First-principles data

InSnBi in F-43m by PBEsol+D3(BJ) → lowest optical-branch frequency at the BZ center (negative for an imaginary mode) 73.55 cm^-1
4H-SiC in P63mc, P on Si's site by a hydrogen-like model (on r2SCAN's band mass) (remark: a hydrogen-like estimate) → dopant donor level below the CBM 0.05 eV, trap depth of the deepest defect level, relative to the nearest band edge 0.05 eV
Hf2NiGa3 in Cm by DFT-r2SCAN → electron occupation of the 4p subshell per gallium atom 2.4, occupied Ga 4p band centre relative to EF -3.50 eV
CHf4N5Zr2 in C2/m, #12, N-site O (O_N) (site 2 of 3), 1/15 substitution by DFT-PBEsol → D(E) averaged from about 0.4 eV below to about 0.4 eV above EF 0.290 states/eV per atom
CsO12Se2V3 in P63, #173, for T = 600 K by DFT-r2SCAN → κL,a 1.5 W/m·K, lattice contribution to the b-axis thermal conductivity 1.5 W/m·K, lattice thermal conductivity along the c axis 0.78 W/m·K
LuScCS in R3m by MS-PBEl → V/N 16 A^3/atom
Nb4PdRu2Te12 in C2/m, #12 by r2SCAN+rVV10 → interlayer sliding barrier 5.87 meV Å⁻², interlayer sliding barrier (at the harder gap if there are two) 5.87 meV Å⁻²
C6H5K2NaO7 in P-1 by r2SCAN+rVV10 → DOS effective mass md* of the conduction band 2.3 mₑ, effective density of states at the conduction band edge at room temperature 8.6e+19 cm^-3, spacing of the two lowest CBs 0.12 eV, effective mass (holes) 7.3 mₑ, valence-band density-of-states effective mass 7.0 mₑ, effective valence band density of states (300 K) 4.6e+20 cm^-3
sphalerite-type CdSe, for T = 300 K by r2SCAN+rVV10 → cubic anharmonicity of the forces at classical thermal amplitudes as a percentage of the harmonic term 25, four-phonon percentage of the total scattering rate of heat-carrying phonons 42, percent of lattice heat conduction due to interband phonon tunneling 2
CoH6KMg in P312, #149 by DFT-r2SCAN → stiffness matrix element C11 80.9 GPa, stiffness matrix element C12 29.3 GPa, stiffness matrix element C13 14.2 GPa, stiffness matrix element C33 46.8 GPa, stiffness matrix element C44 11.4 GPa, stiffness matrix element C15 -5.0 GPa
Ta2CoAl3 in R-3m, at 7.5 GPa by DFT-r2SCAN → D(E) averaged from about 0.2 eV below to about 0.2 eV above EF 0.721 states/eV per atom, intraband plasma frequency ωp (isotropic average) 3.518 eV, ab-plane unscreened plasma frequency 3.417 eV, direction-averaged ρλ 13.67 10⁻¹⁶ Ω m², resistivity–mean free path product in the basal plane 14.53 10⁻¹⁶ Ω m², out-of-plane (c-axis) ρλ product 12.22 10⁻¹⁶ Ω m²
Sc5Sn3 on InAlAs2(001) by r2SCAN with HSE06 band edges (remark: this method failed its lab check) → φBn 0.46 eV, φBp 0.90 eV
cubic perovskite CsYbCl3 in Pm-3m by DFT-PBEsol (remark: doubtful) → lattice constant a 5.292 Å, average nearest-neighbor distance 2.865 Å, d_min(Cs–first shell) 3.742 Å, longest Cs bond length in the first coordination shell 3.742 Å; vs experiment: a = 5.437 Å
BiP2S6Tl in P21, #4, for T = 300 K by DFT-r2SCAN → frequency below which phonons contribute 50% of κL in 100 nm grains 20 cm^-1, frequency below which phonons contribute 90% of κL in 100 nm grains 83 cm^-1
PdAuGa2 in P21/m by DFT-r2SCAN → electron occupation of the 4d subshell per palladium atom 9.3, occupied Pd 4d band centre relative to EF -3.33 eV, electron occupation of the 5d subshell per gold atom 9.6, occupied Au 5d band centre relative to EF -5.24 eV, electron occupation of the 4s subshell per gallium atom 1.2, occupied Ga 4s band centre relative to EF -6.46 eV
AuClCsI2 in I4/mmm, #139 by r2SCAN+rVV10 shifted to the HSE06 gap → long-wavelength refractive index 3.33, electronic contribution to the dielectric constant 11.1, zero-frequency electronic birefringence Δn(0) 1.794, birefringence at 589 nm 1.260, direct absorption edge (α = 1 μm⁻¹) 0.85 eV, calculated energy difference ΔE (absorption onset minus band gap) 0.03 eV
SiTa2V3(20-23) surface in P63/mmc, #194 by DFT-r2SCAN → surface energy γ 2.9 J/m^2
orthorhombic SSn in Pnma, #62, Sn-site Co (Co_Sn), 1/16 substitution by DFT-r2SCAN → total spin magnetic moment of the cell 3 Bohr magnetons, maximum atom-resolved spin moment 2.355 Bohr magnetons
lanarkite-type MoO5Pb2 by DFT-HSE06 → calculated Eg (direct) 4.07 eV
HfTaS2Se2 in Cm by rVV10 → D(E) averaged from about 0.4 eV below to about 0.4 eV above EF 0.355 states/eV per atom
As2AuCuSr2 in P-6m2, #187 by DFT-r2SCAN → modulus of the copper nuclear quadrupole coupling e²Qq/h 46.9 MHz, position of the highest-frequency peak in the copper NQR spectrum 23.4 MHz
Ag2AsPd5 in I4/mmm, #139, biaxially strained by -2.25% in the (110) plane, cell otherwise fixed by MACE-MPA-0 (machine-learned potential) (remark: doubtful: it relaxed to a cell whose proportions differ from the given one's by over 8%) → elastic strain energy 15.45 meV per atom, avg. in-plane stress (+ = tension) -7.378 GPa
Au6Sr5 in Cmmm, #65 by DFT-r2SCAN → reflectivity for light of wavelength 450 nm 43 %, reflectivity for light of wavelength 550 nm 41 %, reflectivity for light of wavelength 633 nm 46 %, reflectivity for light of wavelength 650 nm 48 %
TlNiVBr6 in C2 by r2SCAN+U+rVV10 shifted to the HSE06 gap → long-wavelength refractive index 2.09, electronic contribution to the dielectric constant 4.35, refractive index at 589 nm 2.27, zero-frequency electronic birefringence Δn(0) 0.058, birefringence at 589 nm 0.143, direct absorption edge (α = 1 μm⁻¹) 2.21 eV